DFT results

Within r2SCAN+U, monoclinic Mg2CoMnO4 (P2) is found to have a maximum atomic magnetic moment μ_max of 4.23 μ_B, a saturation magnetization of 0.45 T and an energy gain of the FM state over the most stable alternative spin configuration of -48 meV per magnetic atom.
U3P3S (R3c) was studied in DFT (PBE), where its maximum atomic magnetic moment μ_max equals 1.86 μ_B, its saturation magnetization equals 0.56 T, its Fermi-level spin polarization magnitude equals 69 % and its energy gain of the FM state over the most stable alternative spin configuration equals 36 meV per magnetic atom.
tetragonal Pr2Fe3Co6Si9 (I4/mmm) was studied in r2SCAN meta-GGA (remark: 4f moments left out; the magnetic order is undecided), where its maximum atomic magnetic moment μ_max equals 0.70 μ_B, its saturation magnetization equals 0.11 T, its Fermi-level spin polarization magnitude equals 30 % and its energy gain of the FM state over the most stable alternative spin configuration equals 2 meV per magnetic atom.
Within r2SCAN+rVV10, monoclinic Cu2FeGaS4 (C2) is found to have a maximum atomic magnetic moment μ_max of 3.35 μ_B, a saturation magnetization of 0.00 T and an energy gain of the FM state over the most stable alternative spin configuration of -344 meV per magnetic atom.
Within r2SCAN+rVV10, rhombohedral LuUO4 (R-3m) is found to have a maximum atomic magnetic moment μ_max of 0.83 μ_B, a saturation magnetization of 0.00 T and an energy gain of the FM state over the most stable alternative spin configuration of -7 meV per magnetic atom.
Within r2SCAN meta-GGA, hexagonal MnNiGa is found to have a maximum atomic magnetic moment μ_max of 3.76 μ_B, a saturation magnetization of 1.19 T, a Fermi-level spin polarization magnitude of 3 % and an energy gain of the FM state over the most stable alternative spin configuration of 77 meV per magnetic atom.
trigonal MnCr2O8 (P-3) was studied in r2SCAN+rVV10 (remark: the magnetic order is undecided), where its maximum atomic magnetic moment μ_max equals 2.39 μ_B, its saturation magnetization equals 0.25 T and its energy gain of the FM state over the most stable alternative spin configuration equals -0.2 meV per magnetic atom.
Within r2SCAN+U, monoclinic SrMnOF4 (P21/m) is found to have a maximum atomic magnetic moment μ_max of 2.32 μ_B, a saturation magnetization of 0.00 T and an energy gain of the FM state over the most stable alternative spin configuration of -135 meV per magnetic atom.
monoclinic Pb2CoTeO6 (P21/c) was studied in r2SCAN+U, where its maximum atomic magnetic moment μ_max equals 2.63 μ_B, its saturation magnetization equals 0.00 T and its energy gain of the FM state over the most stable alternative spin configuration equals -14 meV per magnetic atom. In experiments on it, the ordered moment is 2.43 μB (for Co, at 5 K, by neutron diffraction, on a powder).
Within r2SCAN meta-GGA, hexagonal Fe3GaAs (P-6m2) is found to have a maximum atomic magnetic moment μ_max of 2.79 μ_B, a saturation magnetization of 1.24 T, a Fermi-level spin polarization magnitude of 36 % and an energy gain of the FM state over the most stable alternative spin configuration of 54 meV per magnetic atom.
Within r2SCAN+rVV10, orthorhombic NaO3 (Pmmn) is found to have a maximum atomic magnetic moment μ_max of 0.30 μ_B, a saturation magnetization of 0.00 T and an energy gain of the FM state over the most stable alternative spin configuration of -3 meV per magnetic atom.
Within r2SCAN+U, 1T-VCl2 is found to have a maximum atomic magnetic moment μ_max of 2.49 μ_B, a saturation magnetization of 0.00 T and an energy gain of the FM state over the most stable alternative spin configuration of -27 meV per magnetic atom.